r2SCAN+rVV10 predicts that I1 Sb1 Te1 (C2/m, monoclinic) has an electron effective mass of 0.29 m_0. r2SCAN+U predicts that Fe1 O6 V2 (P4₂nm, tetragonal) has an electron effective mass of 3.30 m_0. r2SCAN+rVV10 gives BaZrSe2S (P4/mmm) an electron effective mass of 0.25 m_0. LDA gives Ag1 Ga1 O8 Se2 (C2/m, monoclinic) (+2.4% uniaxial strain parallel to [001]) an electron effective mass of 0.41 m_0. PBEsol gives ordered Ba₁.₅Sr₀.₅WO₃F₄ (P1, triclinic) (remark: doubtful) an electron effective mass of 2.03 m_0. r2SCAN+U+rVV10 predicts that Ca1 Cl6 Mn1 Pb1 (P3̄1c, trigonal) has an electron effective mass of 1.10 m_0. HLE17 predicts that Ca1 Mg1 N4 Si2 (I4̄, tetragonal) has an electron effective mass of 0.38 m_0. r²SCAN gives Ag5 Ca2 F12 (P1̄, triclinic) an electron effective mass of 12.00 m_0. r²SCAN predicts that F6 Ru1 Sr1 (R3̄m, rhombohedral) has an electron effective mass of 24.00 m_0. LDA predicts that TiSi4C5 (P3m1) has an electron effective mass of 0.54 m_0. r2SCAN+U gives ordered inverse spinel Mg₂MnO₄ an electron effective mass of 5.10 m_0. HSE06+D3(BJ) gives C₄H₁₂F₄O₂Se₂Sn₂ (P1̄, triclinic) (external pressure of 0.5 GPa) (remark: doubtful) an electron effective mass of 1.54 m_0. TM gives ordered Ga₀.₅Al₀.₅As (P3m1, trigonal) an electron effective mass of 0.12 m_0. PBEsol gives ordered CdSe₀.₂Te₀.₈ (R3m, rhombohedral) an electron effective mass of 0.05 m_0. HSE06 gives Ag1 F2 H1 (P6₃/mmc, hexagonal) (biaxially strained by +2.4% in the (0001) plane, cell otherwise fixed) an electron effective mass of 0.61 m_0. r2SCAN+U+rVV10 gives ZrTiI6 (C2/m) an electron effective mass of 1.30 m_0. MS-B86bl predicts that Ba3 N2 O1 Zn1 (P4/mmm, tetragonal) has an electron effective mass of 0.56 m_0. r²SCAN gives K2 S6 Sc2 Ti1 (C2/m, monoclinic) an electron effective mass of 1.70 m_0. In experiments on O2 Si1 (amorphous), the electron mass is 0.5 m_e (film, tunnelling effective mass, thermally grown thin oxide, Fowler-Nordheim tunnelling). r²SCAN predicts that O2 Si1 (C2/m, monoclinic) has an electron effective mass of 0.62 m_0. PBEsol predicts that InTaF6 (R-3m) (remark: doubtful: two programs disagree under PBEsol) has an electron effective mass of 1.49 m_0. r2SCAN+rVV10 predicts that Ag1 Ca1 Cl5 Rb2 (Cmc2₁, orthorhombic) has an electron effective mass of 0.49 m_0. r2SCAN+U predicts that cubic SrMnO₃ has an electron effective mass of 0.40 m_0. r2SCAN+D3(BJ) predicts that ordered In₀.₇₅Ga₀.₂₅Te₀.₂₅Se₀.₇₅ (Cm, monoclinic) has an electron effective mass of 0.08 m_0. r2SCAN+rVV10 predicts that K1 Nb1 O7 Se2 (Cmc2₁, orthorhombic) has an electron effective mass of 2.60 m_0. mBEEF predicts that C₅₀H₄₈N₆O₂ (P1̄, triclinic) (remark: doubtful) has an electron effective mass of 1.59 m_0. r²SCAN predicts that Ba3 Ir2 Nb1 O9 (P6₃/mmc, hexagonal) has an electron effective mass of 4.60 m_0. r²SCAN predicts that N2 Sm1 Tb1 (R3̄m, rhombohedral) has an electron effective mass of 0.16 m_0. r2SCAN+U+rVV10 predicts that Br7 Cs3 Mn1 (P4/mbm, tetragonal) has an electron effective mass of 4.20 m_0. r²SCAN gives Mg1 Mo3 O12 Zr1 (Pna2₁, orthorhombic) an electron effective mass of 2.00 m_0. r²SCAN predicts that Ag1 F4 Pd1 (C2/m, monoclinic) has an electron effective mass of 2.10 m_0. As measured, Si (Fd-3m) has an electron mass of 0.191 mₑ (the transverse mass). r²SCAN gives type-IV clathrate Si an electron effective mass of 0.49 m_0. WC gives Cs1 K1 S1 (F4̄3m, cubic) an electron effective mass of 0.36 m_0.